Computed values

When holes in La6Al2GeS14 (space group P3) is calculated with r2SCAN + spin-orbit coupling, the Seebeck coefficient at 300 K and a carrier concentration of 1e+18 cm⁻³ is 495 μV K⁻¹, the Seebeck coefficient at 300 K and a carrier concentration of 1e+19 cm⁻³ is 301 μV K⁻¹, the Seebeck coefficient at 300 K and a carrier concentration of 1e+20 cm⁻³ is 139 μV K⁻¹ and the Seebeck coefficient at 300 K and a carrier concentration of 1e+21 cm⁻³ is 43 μV K⁻¹.

When alpha-MnMoO4 is calculated with harmonic phonons (r2SCAN+U, with PBEsol+U's Born charges), the lowest q = 0 optical phonon wavenumber at the r2SCAN+U level (negative for an unstable mode) is 19 cm-1, the max. phonon frequency at q = 0 (r2SCAN+U, without NAC) is 951 cm-1, the lowest phonon frequency at cell-doubling wave vectors (r2SCAN+U, negative if imaginary) is -39 cm-1, the wavenumber of the largest imaginary mode at the r²SCAN+U level (written as negative, 0 if absent) is -39 cm-1 and the maximum phonon frequency (r2SCAN+U) is 986 cm-1. Measurements on it find a highest zone-centre phonon of 944 cm⁻¹ (powder, Raman spectroscopy).

We ran r2SCAN shifted to the HSE06 gap on Li10Se4S (space group No. 166) and found that its refractive index n (λ → ∞) is 2.01, its high-frequency dielectric constant is 4.04, its n at 589 nm is 2.07, its birefringence Δn at long wavelengths is 0.000, its optical birefringence at 589 nm is 0.001 and its Abbe coefficient is 22.

We ran DFT-r2SCAN on NaBC4O8 (space group No. 63) and found that its ratio of bulk to shear moduli (K/G) is 1.66, its P-wave velocity VP is 4.38 km/s, its transverse acoustic velocity is 2.53 km/s, its Debye sound velocity vD is 2.81 km/s, its characteristic Debye temperature Θ is 370 K and its lower limit of lattice thermal conductivity is 1.0 W/mK.

When Sr3BiO6 (space group P21/c) is calculated with DFT-r2SCAN, the theoretical electronic band gap is 0.00 eV.

We ran r2SCAN+U on MnAsO4 (space group Pnma) (remark: Some of its fitted couplings may be false, so none of these values can be relied on) and found that its site-averaged Mn spin moment (incl. induced contributions) is 4 μB.

We ran r2SCAN+rVV10 shifted to the HSE06 gap on Cs2MnSnS4 (space group No. 70) and found that its refractive index n (λ → ∞) is 2.00, its high-frequency dielectric constant is 3.98, its n at 589 nm is 2.07, its birefringence Δn at long wavelengths is 0.108, its optical birefringence at 589 nm is 0.123 and its Abbe coefficient is 19.

When TlPdH2Cl8 (space group No. 2) is calculated with DFT-HSE06, the largest magnitude of the magnetisation integrated over one Pd-centred atomic sphere is 0.57 μB and the largest magnitude of the magnetisation integrated over one Cl-centred atomic sphere is 0.14 μB.

We ran DFT-r2SCAN on the (111) surface of CuCdVO4 (space group Cmcm) (ending in half a plane of Cd over O) and found that its surface energy σ is 0.71 J/m^2.

We ran DFT-r2SCAN on La3ONSe2 (space group C2/m) and found that its frequency of the strongest IR mode is 270 cm-1, its intensity of the strongest IR band is 1369 km/mol, its total infrared intensity is 6305 km/mol and its ωLO,max is 583 cm-1.

We ran r2SCAN+U on cobaltaustinite (CaCo(AsO4)(OH)) and found that its single-crystal elastic constant C44 is 46.6 GPa, its single-crystal elastic constant C55 is 46.1 GPa and its single-crystal elastic constant C66 is 45.6 GPa.

When the (001) surface plane of NaRuPb2O6 (space group No. 14) (film 4.0 angstroms in thickness) is calculated with SevenNet-l3i5 (machine-learned potential), the surface energy σ is 0.48 J/m^2.

We ran r2SCAN with HSE06 band edges on the point defect Li(Zn) in Mg2ZnSe2S (space group No. 36) (remark: further charges may be stable) and found that its (0/-1) acceptor level above the valence band is 0.86 eV and its (0/-1) acceptor level below the conduction band is 2.67 eV.

We ran PBEsol+SOC on LaSi (space group No. 62) (lattice fixed to that of ZrSi) and found that its theoretical electronic band gap is 0.00 eV.

We ran r2SCAN with HSE06 band edges on Li on Sr's site in Sr3Ga2O6 (space group I4/mmm) (site 4e at 0 0 0.18, in the growth that favours it most) (remark: further charges may be stable) and found that its defect formation energy at mid-gap is 1.57 eV.

We ran DFT-r2SCAN on Ba3SnRuO7 (space group No. 107) and found that its theoretical energy gap including spin-orbit interaction is 0.00 eV.